{"compound": "half-Heusler TiCoSb", "space_group": "F-43m, No. 216", "system": "at 300 K", "method": "DFT (r2SCAN)", "κ_ph [W/(m·K)]": 25, "κ_lat without phonon-isotope scattering [W/(m·K)]": 26, "lattice thermal conductivity κ_L for 100 nm grains [W/(m·K)]": 13, "lattice thermal diffusivity α_L [mm²/s]": 11, "ρc_v [MJ/(m³ K)]": 2.26, "heat-capacity-weighted phonon–phonon linewidth in per cent of frequency": 0.39, "experimental value": "thermal conductivity 12 W/(m K) (300 K)"}
{"compound": "stannite Cu2ZnSiS4", "system": "point defect V_Si", "method": "r2SCAN with HSE06 band edges", "zero-phonon line energy E_ZPL for capture of a hole by the defect with charge -2 [eV]": 1.39, "relaxation energy for hole capture in charge state -2 [eV]": 0.08, "peak emission energy E_em for hole capture at charge -2 (if radiative) [eV]": 1.31, "emission FWHM at 300 K for hole capture in charge state -2 [eV]": 0.15}
{"compound": "CaY2O4", "space_group": "Pnma, No. 62", "method": "DFT (r2SCAN)", "phonon free energy F_ph(50 K) [meV/atom]": 55, "phonon free energy F_ph(100 K) [meV/atom]": 54, "phonon free energy F_ph(200 K) [meV/atom]": 44, "phonon free energy F_ph(298 K) [meV/atom]": 26, "phonon free energy F_ph(600 K) [meV/atom]": -69, "phonon free energy F_ph(1000 K) [meV/atom]": -251}
{"compound": "BaAl2Si3O4N4", "space_group": "Cmc21", "method": "r2SCAN shifted to the HSE06 gap", "n (E ∥ a, λ = 589 nm)": 1.80, "refractive index for 589 nm light polarised parallel to the b-axis": 1.77, "real part of the refractive index for E ∥ c at 589 nm": 1.79}
{"compound": "BaP2O6", "space_group": "P21/c", "system": "(10-1) surface, ending in 2 O over O, from the bulk band edges", "method": "DFT (r2SCAN)", "valence band maximum below the vacuum level [eV]": 7.68}
{"compound": "Mn5Ga3", "space_group": "Cmmm, No. 65", "method": "DFT (r2SCAN)", "product of resistivity and electron mean free path along the least favourable axis [×10⁻¹⁶ Ω m²]": 26.1}
{"compound": "AgAuSn8", "space_group": "C222", "system": "+1% biaxial strain in the (100) plane", "method": "DFT (r2SCAN)", "wavenumber of the lowest-lying optical phonon at the Brillouin zone centre (negative if imaginary) [cm^-1]": 28.97}
{"compound": "U2Pd2In", "space_group": "P4/mbm", "method": "DFT (r2SCAN)", "U 6d PDOS at E_F (states/eV/U atom)": 0.60, "U 5f PDOS at E_F (states/eV/U atom)": 1.32, "Pd 4d PDOS at E_F (states/eV/Pd atom)": 0.16, "In 5s PDOS at E_F (states/eV/In atom)": 0.030, "In 5p PDOS at E_F (states/eV/In atom)": 0.39}
{"compound": "Y6NiTe5", "space_group": "C2/m, No. 12", "method": "r2SCAN+rVV10", "density of states at the Fermi energy [per eV per atom]": 0.27}
{"compound": "Sr4N2IF", "space_group": "R-3m", "method": "DFT (r2SCAN)", "N 2p electron count per atom (filled states)": 4.9, "N 2p-band center vs. VBM (occupied states) [eV]": -0.31, "I 5p electron count per atom (filled states)": 5.7, "I 5p-band center vs. VBM (occupied states) [eV]": -3.16, "F 2p electron count per atom (filled states)": 5.8, "F 2p-band center vs. VBM (occupied states) [eV]": -5.89}
{"compound": "Mg7Ag2Au2", "space_group": "Imm2", "method": "DFT (r2SCAN)", "Im ε_inter at ħω = 0.5 eV": 138, "Im ε_inter at ħω = 0.75 eV": 75, "Im ε_inter at ħω = 1 eV": 41, "Im ε_inter at ħω = 1.25 eV": 25, "Im ε_inter at ħω = 1.5 eV": 19, "Im ε_inter at ħω = 2 eV": 15}
{"compound": "Bi4Se3S3", "space_group": "Pmc21, No. 26", "method": "r2SCAN+rVV10 shifted to the HSE06 gap", "theoretical blueshift of the absorption onset from the bandgap [eV]": 0.23, "direct absorption edge (α = 10 μm⁻¹) [eV]": 2.19, "optical absorption coefficient for vertical transitions at a wavelength of 589 nm [per μm]": 5.8, "photovoltaic efficiency limit of a 0.5 μm film from direct optical transitions [%]": 24.0}
{"compound": "BaScMgBi2", "space_group": "I-4m2, No. 119", "method": "r2SCAN+rVV10", "shear modulus [GPa]": 19.0, "elastic modulus (E) [GPa]": 48.9, "negative ratio of transverse to axial strain": 0.28, "ρ [g/cm³]": 6.49, "bulk modulus under hydrostatic loading [GPa]": 37.8, "universal anisotropy factor A_U": 0.49}
{"compound": "Zn2VSe2S2", "space_group": "C2, No. 5", "system": "1 + 1 superlattice", "method": "DFT (r2SCAN)", "magnetic moment [Bohr magnetons per atom]": 0.14}
{"compound": "rock-salt NaF", "method": "HSE06+D3", "formation energy per atom [eV atom⁻¹]": -2.93, "experimental value": "formation enthalpy -571 kJ/mol (298 K)"}
{"compound": "Ta4Cr3", "space_group": "P6/mmm, No. 191", "method": "DFT (PBEsol)", "incompressibility [GPa]": 235}